DFT results

1. Ba2GaNbO6 [Fm-3m]: PET-OMAD-S (machine-learned potential) volume per atom 13.0 Å3/atom
2. fluorite-type Cl2Sr, -2.4% (111) biaxial strain: HSE03 theoretical minimum vertical band gap 6.571 eV; vs experimental value: unstrained Cl2Sr (Fm-3m): band gap = 7.5 eV (Cl K and L2)
3. Co2CuGe3 [C2/m]: r²SCAN ΔEf 0.03 eV/atom
4. Ag3Al5Sr2 [Ibam]: r²SCAN ⟨q_Bader⟩(Sr) 1.37 e, ⟨q_Bader⟩(Ag) -1.61 e, ⟨q_Bader⟩(Al) 0.42 e
5. NPtSbSr2 [P4/mmm]: r²SCAN+rVV10 Re εr at 633 nm wavelength 2.7, dielectric loss factor ε″ at 633 nm wavelength 4.3
6. Ge, S_Ge defect, 1 in every 54 substituted: r²SCAN DOS within ~0.4 eV of EF 0.101 states/eV per atom
7. CrFe2Pt [P4/mmm]: r²SCAN CIELAB lightness L* 85, color coordinate a* -1, CIELAB b* 1, chroma C* 1
8. AuCaGaLa [F-43m]: HSE06 elastic stiffness constant C44 32.40 GPa, Hill-averaged Poisson ratio 0.311, longitudinal sound speed in the polycrystalline material 3.479 km s⁻¹, polycrystalline transverse sound velocity 1.821 km s⁻¹, Debye temperature from elastic constants 204.9 K
9. Ge2Ni2Sr [I4/mmm], (001) face, top layer a half-occupied layer of Sr, then Ge: r²SCAN mean in-plane tensile surface stress 0.6 N/m
10. Cd2K2O6Te [C2/m]: r²SCAN ΔEf -1.49 eV/atom
11. RhSiTi [P21/m]: r²SCAN spectral reflectance R(λ) at 450 nm 53 %, spectral reflectance R(λ) at 550 nm 57 %, spectral reflectance R(λ) at 633 nm 57 %, spectral reflectance R(λ) at 650 nm 57 %
12. double perovskite AlO6Sr2Ta: HSE06 unit-cell edge length a 7.779 Å; vs experimental value: a = 7.795 Å (polycrystal)
13. LaZn4 [Cmcm]: r²SCAN ρ (I ∥ a) at 300 K 51 uOhm cm, electrical resistivity along the b axis at 300 K 53 uOhm cm, c-axis resistivity at 300 K 37 uOhm cm
14. tetragonal Fe2B [I4/mcm], dilute Si solute: r²SCAN (remark: it replaces B) solution energy E_sol at solute saturation 0.90 eV, volume difference relative to the pure host 7.3 Å³ per solute atom
15. ErKTe2 [R-3m], (11-20) face, thickness t = 4.4 Å: BEEF-vdW surface ionization potential 5.27 eV
16. B2 HoRh(110) on cubic GeTe(110): r²SCAN+rVV10 minimum interfacial distance 2.46 Å, interface dipole -0.96 eV